According to r2SCAN+rVV10 with HSE06 band edges, R-3m Sb(0001) on P63/mmc LiNbO2(0001) (remark: this method failed a lab check: a barrier's change between two metals on one substrate) has an n-type barrier height of 2.18 eV and a p-type barrier height of 0.181 eV.
According to Boltzmann transport at a constant relaxation time (r2SCAN's bands fitted to HSE06's, with spin-orbit coupling), tetragonal Be2GeSiP4 (I-4) (temperature: 600, bands: hse06, doping: 21) has a S (p-type, 10²¹ cm⁻³, 600 K, constant τ) of 83 μV/K, an inertial (conductivity) effective mass at 10²¹ holes/cm³ and 600 K of 0.47 mₑ, a p-type Fermi surface complexity factor N_v*K* (10²¹ cm⁻³, 600 K) of 5.3, a peak thermoelectric power factor (PF) for holes at 600 K with a constant relaxation time of 10 fs of 45.7 μW/(cm K²), a maximum p-type power factor along the best axis at 600 K (τ = 10 fs) of 45.7 μW/(cm K²) and a ratio of the maximum p-type power factor along the best axis to the worst-axis power factor at the same carrier concentration and 600 K of 1.0.
According to HSE06, triclinic C18H12CrN3O2 (P-1) has a computed direct band gap of 2.59 eV.
At the r2SCAN level, HfTi2Ni2Pd2As4 (Pm) shows a formation energy per atom of -0.7 eV atom⁻¹.
According to r2SCAN+U shifted to the HSE06 gap, Ra3CoO5 (I4/mcm) has a zero-frequency electronic refractive index of 2.07, an electronic dielectric constant of 4.30, a refractive index at a wavelength of 589 nm of 2.23, a birefringence in the long-wavelength limit of 0.038, a 589 nm birefringence of 0.081 and a photon energy hν at the 1 per micron onset of direct absorption of 2.24 eV.
At the r2SCAN+U level, triclinic Rb2CoNp3O12 (P1) shows a computed direct band gap of 1.42 eV and a computed electronic band gap E_g with SOC included of 1.11 eV.
According to r2SCAN, Ni6IrCu2 (C2/m) has a Drude plasma frequency of 4.45 eV, a root mean square (RMS) electron velocity on the Fermi surface of 2.81 ×10⁵ m/s, a ρ_0 × λ of 8.85 ×10⁻¹⁶ Ω m², a ħω_p,min of 3.63 eV, a maximum plasma energy ħω_p of 5.51 eV and a product of bulk resistivity and mean free path (ρ_0λ) along the optimal axis of 5.96 ×10⁻¹⁶ Ω m².
At the evGW@r2SCAN level, orthorhombic GeSn3O8 (Pmmm) (on the lattice of HfSn3O8) shows a computed minimum vertical band gap of 2.226 eV.
At the r2SCAN level, crystalline TiC/a-ZrO2, with 4.5 interfacial O atoms per nm² (remark: a learned potential made the glass) shows an electrode work function (WF) after interface cleavage of 4.974 eV.
At the r2SCAN + spin-orbit coupling level, Cs2Sr(SeO3)2 (R-3m) shows an energy separation of the spin-split valence bands of 0.00 meV, a valence-band spin-splitting constant of 0.00 eV Å, an energy separation of the spin-split conduction bands of 0.00 meV and a spin-splitting coefficient α_CB of 0.00 eV Å.
At the r2SCAN level, orthorhombic Ag3In2Sn (Cmcm) shows a principal EFG component V_zz at the In site of -10.3 ×10²¹ V/m², an electric field gradient asymmetry η at the indium nucleus of 0.47, an In quadrupolar coupling magnitude of 192 MHz, a highest zero-field quadrupole resonance frequency of the In nuclei of 31.4 MHz, a principal EFG component V_zz at the Sn site of -10.1 ×10²¹ V/m² and an electric field gradient asymmetry η at the tin nucleus of 0.68.
According to r2SCAN, In3HfO6 (R-3) has a formation energy per atom of -2.2 eV atom⁻¹.
According to r2SCAN+rVV10, melt-quenched amorphous Si36.5O44.4N19 (remark: a learned potential made the glass; the cells have voids; this method failed its lab check; its conductivities tend to be low) has an AF thermal conductivity at 600 K of 1.22 W/m·K.
At the PBEsol level, orthorhombic Fe2Pd6Au (Fmmm) (spins ferromagnetic) shows a V/N of 14 Å³/atom.
According to r2SCAN, V2NiRh5 (I4/mmm) has a formation energy per atom of -0.4 eV atom⁻¹.
According to r2SCAN, rhombohedral Mg3Ag2Zn7 (R-3m) has a width of the photon-energy range with hyperbolic dispersion of 0.00 eV and an average interband ε₂ between 800 and 2500 nm of 73.
At the r2SCAN+rVV10 shifted to the HSE06 gap level, tetragonal Tl2NbO3F (I4mm) shows a photon energy hν at the 1 per micron onset of direct absorption of 3.75 eV, a computed energy difference ΔE (absorption onset minus band gap) of 0.95 eV, a photon energy hν at the 10 per micron onset of direct absorption of 4.02 eV, a coefficient of direct absorption for 589 nm light of 0.00 per μm and an ideal PCE at 0.5 μm absorber thickness (direct transitions only) of 0.4 %.
According to r2SCAN, tetragonal Mg2CuAl (P4mm) has an unscreened Drude plasma frequency ħω_p of 7.88 eV, a smallest principal Drude plasma energy ħω_p of 7.72 eV, a first (lowest) plasmon energy of 12.86 eV, a localised surface plasmon Q factor (−ε_1/ε_2) for 633 nm light of 1.3, a fraction of incident sunlight absorbed by an opaque specimen of 18 % and a VLT (10 nm film) of 17 %.
At the r2SCAN + spin-orbit coupling level, n-type conduction in monoclinic NbBr4 (C2/m) (remark: The undoped crystal's own electrons and holes change the coefficient by 10 μV/K or more up to 10¹⁸ per cm³ at 900 K, and the second set's often at heavier doping and lower temperature too. Those values hang on the gap, and on giving electrons and holes the same relaxation time. r2SCAN usually makes a gap too narrow. HSE06 gives these bands a gap of 1.75 eV) shows a Seebeck coefficient (1e+18 cm⁻³ doping, 600 K) of -683 μV/K, a Seebeck coefficient (1e+19 cm⁻³ doping, 600 K) of -485 μV/K, a Seebeck coefficient (1e+20 cm⁻³ doping, 600 K) of -290 μV/K and a Seebeck coefficient (1e+21 cm⁻³ doping, 600 K) of -109 μV/K.
At the HSE06 level, orthorhombic AgAuF7 (Pnma) shows a maximum absolute local magnetic moment on Ag (atomic-sphere integration) of 0.58 μ_B.
At the r2SCAN level, monoclinic MnAsSe (P21/c) shows a mean Bader basin volume V_Bader of Mn of 12.3 Å³, a mean Bader basin volume V_Bader of As of 24.2 Å³ and a mean Bader basin volume V_Bader of Se of 26.3 Å³.
According to r2SCAN, tetragonal Sr5In4Al (P4/mmm) has a V/N of 33 Å³/atom.
At the r2SCAN+rVV10 level, melt-quenched amorphous germanium-antimony-tellurium-selenium (22 at.% Ge, 5 at.% Sb, 49 at.% Te and 24 at.% Se) (remark: a learned potential made the glass; this method failed its lab check; its conductivities tend to be low) shows a k_AF (T = 300 K) of 0.123 W/m·K and a D_th at room temperature of 0.104 mm²/s.
According to r2SCAN+D3(BJ), orthorhombic Ca3MgO4 (Cmmm) (+1.6% uniaxial strain along [001], other dimensions held) has an ε_s of 19. As measured, Ca3MgO4 (alloy, Fm-3m) has a static permittivity of 10 (film, 15 nm, capacitance-voltage).